Computed values

* NiRuIr$_{6}$ (space group P4/mmm): r2SCAN atomic volume 13.8 Å^3/atom
* CaScSb (space group P4/nmm): optB88-vdW atomic volume 26.9 Å^3/atom
* Zn$_{3}$BeAlAsS$_{4}$ (space group P1): r2SCAN atomic volume 19.1 Å^3/atom
* zinc pyroarsenate (space group C2/m), P = 15 GPa: PBEsol atomic volume 10.6 Å^3/atom; vs measured: Zn2As2O7 (C2/c) at ambient pressure: volume = 12.13 Å³/atom (240 K, diffraction)
* Ta4NiCo (space group I422), +1% uniaxial strain along [001]: LDA atomic volume 14.9 Å^3/atom
* fcc samarium metal: r2SCAN atomic volume 33.9 Å^3/atom; vs measured: Sm (P63/mmc): volume = 33.79 Å³/atom (diffraction)
* YMg$_{5}$Cu$_{2}$ (space group Immm): r2SCAN atomic volume 20.5 Å^3/atom
* BaCu2InS4 (space group I-42m): MACE-MPA-0 (machine-learned potential) atomic volume 23.2 Å^3/atom
* C$_{13}$H$_{17}$N$_{3}$O$_{4}$ (space group P$\bar{1}$): r2SCAN+rVV10 atomic volume 8.5 Å^3/atom
* CoZn6 (space group Fm-3m): r2SCAN atomic volume 14.2 Å^3/atom
* KAuC$_{2}$ (space group P4$_{2}$/mmc), biaxial ε$_{∥}$ = -1.2%, (001) plane: PET-OMat-S (machine-learned potential) atomic volume 26.2 Å^3/atom
* V$_{2}$W$_{3}$O$_{12}$ (space group Pbcn): r2SCAN atomic volume 16.7 Å^3/atom